Calculated properties

Formula & Space group & System & Functional & Result & expt. \\
\hline
IrZrYO6 & P-31c, trigonal & - & HSE06 & computed min. direct gap 1.58 eV & - \\
CaSr5S6 & C2/m, monoclinic & - & GW (G0W0 from r2SCAN) & computed min. direct gap 4.85 eV; Z(VBM) 0.78; Z(CBM) 0.83; computed Eg^SOC 4.35 eV; computed direct band gap with SOC 4.84 eV & - \\
FeClO2 & P2/c, monoclinic & - & HSE06 & computed min. direct gap 2.17 eV & - \\
InGdBa2Se5 & Cmc21, orthorhombic & geometry optimized at the r²SCAN+rVV10 level & r2SCANh & computed min. direct gap 2.11 eV & band gap 2.24 eV (diffuse reflectance) \\
Mn2PbI6 & C2/m, monoclinic & - & HSE06 & computed min. direct gap 3.44 eV; computed Eg^SOC 2.80 eV & - \\
KLiInCl3 & P21/m & - & HSE06 & computed min. direct gap 4.03 eV; computed Eg^SOC 3.84 eV & - \\
Na3Y2ScS6 & C2/m & - & HSE06 & computed min. direct gap 3.49 eV; computed Eg^SOC 3.05 eV & - \\
TaCuAg2Se4 & P-42m, tetragonal & - & HSE06 & computed min. direct gap 2.92 eV & - \\
W3VK2O12 & C2/m, monoclinic & - & HSE06 & computed min. direct gap 2.39 eV; computed Eg^SOC 2.33 eV & - \\
C13H12Cl2N2OZn & P-1 & - & HSE06 & computed min. direct gap 2.93 eV; computed Eg^SOC 2.90 eV & - \\
CsLuSe2 & R-3m & - & HSE06 & computed min. direct gap 3.28 eV; computed Eg^SOC 2.39 eV; computed direct band gap with SOC 3.10 eV & - \\
C13H15BrNO5Re & P-1, triclinic & - & HSE06 & computed min. direct gap 3.91 eV; computed Eg^SOC 3.72 eV; computed direct band gap with SOC 3.77 eV & - \\
CsSbS2 & P21/c, monoclinic & geometry optimized at the r²SCAN+rVV10 level & an optimally tuned hybrid with spin-orbit coupling & computed min. direct gap 3.21 eV & - \\
Pa2TeCl8 & C2/m, monoclinic & - & r2SCAN+rVV10 & computed min. direct gap 1.37 eV; computed Eg^SOC 0.98 eV & - \\
magnesium hexafluoroantimonate (MgSb2F12) & P-1, triclinic & - & GW (G0W0 from r2SCAN) & computed min. direct gap 9.67 eV; Z(VBM) 0.80; Z(CBM) 0.87; computed Eg^SOC 9.66 eV; computed direct band gap with SOC 9.68 eV & - \\
V6Fe4Mn3O24 & P-1, triclinic & - & r2SCAN+U & computed min. direct gap 1.44 eV & - \\
LiMgBN2 & I-4m2 & - & HSE06+D3 & computed min. direct gap 4.75 eV; ρ 1.89 g/cm3; energy relative to competing phases 54 meV per atom & LiMgBN2 (tetragonal): density 1.81 g/cm³ (X-ray density) \\
magnesium silicon nitride (MgSiN2) & P41212, tetragonal & - & HSE06 & computed min. direct gap 4.96 eV & MgSiN2 (Pna21): smallest direct gap 6.35 eV (film, optical transmittance) \\
Cs2NaBiCl6 & Fm-3m & on the r2SCAN+rVV10 structure & mTASK & computed min. direct gap 5.59 eV & - \\
AgCs3S2 & R-3c, rhombohedral & - & HSE06 & computed min. direct gap 3.11 eV; computed Eg^SOC 3.09 eV & - \\
barium hexafluorotitanate (BaTiF6) & R-3m, rhombohedral & - & HSE06 & computed min. direct gap 6.84 eV; computed Eg^SOC 6.71 eV & - \\
NbAcCa2O6 & Pc, monoclinic & - & r2SCAN & computed min. direct gap 4.10 eV; computed Eg^SOC 3.96 eV & - \\
UNiLiS3 & P21/m, monoclinic & - & HSE06 & computed min. direct gap 1.13 eV & - \\
AlInBaF6 & P3m1, trigonal & - & HSE06 & computed min. direct gap 5.42 eV; computed Eg^SOC 5.08 eV & - \\